First-principles data

crystal & symmetry & system & experiment & functional & remark & result \\
\hline
MgIn2F8 & C2/m & - & - & DFT (r2SCAN) & without LO-TO splitting & maximum zone-center phonon frequency (no LO-TO splitting) 621 1/cm \\
Ag$_{3}$AuSr$_{2}$Zn$_{4}$ & P$\bar{4}$m2, #115 & - & - & DFT (r2SCAN) & - & L* 89; a* value 1; b* 1; CIELAB chroma C* 2 \\
GePtSr & P2$_{1}$3, #198 & V$_{Sr}^{0}$ defect, Sr-rich & - & DFT (r2SCAN) & - & defect formation energy without geometry optimisation 3.57 eV; change in total magnetic moment 0.0 Bohr magnetons \\
SbSc$_{3}$Te$_{3}$ & P2/m, #10 & - & - & r2SCAN+rVV10 & - & enthalpy of formation -1.32 eV/atom \\
Cl$_{6}$K$_{2}$V & Immm, #71 & - & - & hybrid DFT (HSE06) & - & theoretical E$_{g}$ 2.22 eV \\
rock-salt TaC & Fm-3m & +1.6% biaxial strain in the (110) plane, other dimensions held & unstrained TaC (Fm-3m): plasma energy 7.9 eV (fit to optical phase data) & DFT (PBEsol) & - & density of states N(E) averaged over approximately E$_{F}$ ± 0.2 eV 0.322 states/eV per atom; average Fermi velocity 9.309 10⁵ m/s; isotropically averaged Drude plasma energy 8.092 eV; orientationally averaged ρλ figure of merit 7.140 10⁻¹⁶ Ω m²; E$_{strain}$ 13.73 meV per atom; average of the two in-plane principal stresses (tension taken as positive) 12.15 GPa \\
LaCo2Si & P63/mmc & - & - & DFT (r2SCAN) & - & volume per atom 18.5 Å3/atom \\
Cu$_{2}$KO$_{2}$Rb & Amm2, #38 & - & - & DFT (PBEsol) & - & volume per atom 22.2 Å3/atom \\